Simulation summary

[r2SCAN with HSE06 band edges] orthorhombic disilicon dinitride oxide (Si2ON2) (space group Cmc21), carbon-for-silicon substitution (C_Si): emission bandwidth at 300 K for hole capture by a center of charge -2 = 1.02 eV
[r2SCAN+rVV10] trigonal Zr2Y3N4 (space group P-3m1): plasma frequency = 3.15 eV, vF,rms = 5.21 ×10⁵ m/s, resistivity–mean free path product (ρλ) = 26.6 ×10⁻¹⁶ Ω m², minimum plasma energy ħω_p = 1.76 eV, maximum plasma energy ħω_p = 3.65 eV, best-axis ρλ = 19.8 ×10⁻¹⁶ Ω m²
[r2SCAN meta-GGA] hexagonal β-CuCNS, rhodium-for-copper substitution (Rh_Cu), 25% Rh (remark: doubtful): mean distance between the dopant and the closest atom = 2.134 angstrom
[DFT (PBEsol)] rhombohedral Au3Sb2 (space group R-3m): atomic volume = 22 Å³/atom
[r2SCAN meta-GGA] HfAu8 (space group I4/mmm): absorption cross section per particle volume (C_abs/V) for a small sphere immersed in water, 400 to 700 nm = 19 μm²/μm³, absorption cross section per particle volume (C_abs/V) for a small sphere immersed in water, 700 to 1350 nm = 4.6 μm²/μm³
[AM05] Fe3Pt (space group P2/m): atomic volume = 12 Å³/atom; vs experiment: Fe3Pt (Pm-3m): volume 14.49 Å³/atom (diffraction)
[r2SCAN meta-GGA] tetragonal TaAg2LaBa2O8 (space group P4/mmm): bulk modulus B = 122 GPa
[r2SCAN+rVV10 with HSE06 band edges] hexagonal GaNa3K6Sb4 (space group P63/mmc), gallium on the sodium site (Ga_Na), in the growth that favours it most (remark: further charges may be stable): E_form at the VBM (q = +2) = -0.27 eV, E_form at the VBM (q = +1) = 0.28 eV, E_form at the VBM (q = 0) = 0.91 eV
[r2SCAN meta-GGA] NaCaIrH6 (space group F-43m): reaction energy for H2 evolution = 1.55 eV per molecule, weight fraction released as H2 in the first step = 1.67 %
[r2SCAN meta-GGA] monoclinic NpPaCa2O8 (space group P2/m): hole effective mass at 2° from the normal to the bc plane = 1.4 m_0, effective hole mass parallel to b = 3.2 m_0, hole effective mass mh* at 2° from [001] = 7.7 m_0
[r2SCAN shifted to the HSE06 gap + spin-orbit coupling] trigonal ordered BiSeI0.5Br0.5 (space group P3m1): ordinary-ray index of refraction at a wavelength of 589 nm = 3.75, refractive index along the c axis at 589 nm = 3.53
[PBEsol+D3(BJ)] orthorhombic ordered Ba0.5Sr0.5SnS3 (space group Amm2): atomic volume = 22 Å³/atom
[r2SCAN+rVV10] Tl6SeSF2 (space group P1): thallium 6s occupation number per atom = 1.7, occupied Tl 6s band centre relative to the VBM = -4.60 eV, thallium 6p occupation number per atom = 0.9, occupied Tl 6p band centre relative to the VBM = -3.17 eV, selenium 4p occupation number per atom = 4.5, occupied Se 4p band centre relative to the VBM = -1.90 eV
[evGW@r2SCAN] rhombohedral CaS2C2O6F6 (space group R-3), -1.2% biaxial strain in the (0001) plane: calculated smallest direct gap = 11.53 eV
[DFT-LDA] tetragonal RhVNb2 (space group P4/mmm): density of states within about 0.2 eV of the Fermi energy = 0.910 states/eV per atom, mean carrier speed at the Fermi energy = 2.905 10⁵ m/s
[HSE06 hybrid DFT] monoclinic Mg2ScO6P (space group C2/c): calculated VBM–CBM gap = 6.5 eV
[r2SCAN with HSE06 band edges] tetragonal Hf2ON2 (space group I4/mmm), missing hafnium atom (v_Hf), in the growth that favours it most (remark: further charges may be stable): E_form at the VBM (q = +4) = 7.34 eV, E_form at the VBM (q = +3) = 8.10 eV, E_form at the VBM (q = +2) = 8.00 eV, E_form at the VBM (q = +1) = 9.34 eV, E_form at the VBM (q = 0) = 10.80 eV, E_form at the VBM (q = -1) = 12.54 eV
[DFT (PBEsol)] orthorhombic NiTaB2 (space group Pnma): magnetic moment = 0.0 Bohr magnetons per atom
[r2SCAN meta-GGA] hexagonal MnScC2 (space group P63/mmc): CIELAB lightness L* = 71, a* value = -1, b* value = -3, colour coordinate C* (CIELAB) = 3
[r2SCAN meta-GGA] Na2Ce2CrS6 (space group C2/m): calculated VBM–CBM gap = 0.0 eV
[r2SCAN + spin-orbit coupling] orthorhombic RhNi4Y (space group Cmmm): magnetocrystalline anisotropy coefficient = 0.53 MJ/m³, magneto-crystalline anisotropy energy E_MCA = 0.055 meV per magnetic atom, magnetic anisotropy field HK = 4.3 T, magnetic hardness parameter κ = 2.64, theoretical limit of the magnetic energy product (BH)_max = 19 kJ/m³, spin magnetization = 0.31 T
[MS-B86bl] 2H-CuAlO2 (space group P63/mmc), Tl substituting for Al, 1 in 18 (remark: doubtful: it includes the strain energy of another functional's geometry): ΔE_sub = 8.2 eV
[DFT (PBEsol)] orthorhombic AgNa2As (space group Cmcm): formation enthalpy = -0.4 eV per atom
[r2SCAN meta-GGA] monoclinic Sr4BiO13P3 (space group P21/m): E_hull = 7 meV atom⁻¹, cohesion energy = 5.60 eV per atom, calculated density = 4.79 g cm⁻³, ΔHf (incl. SOC) = -2.889 eV per atom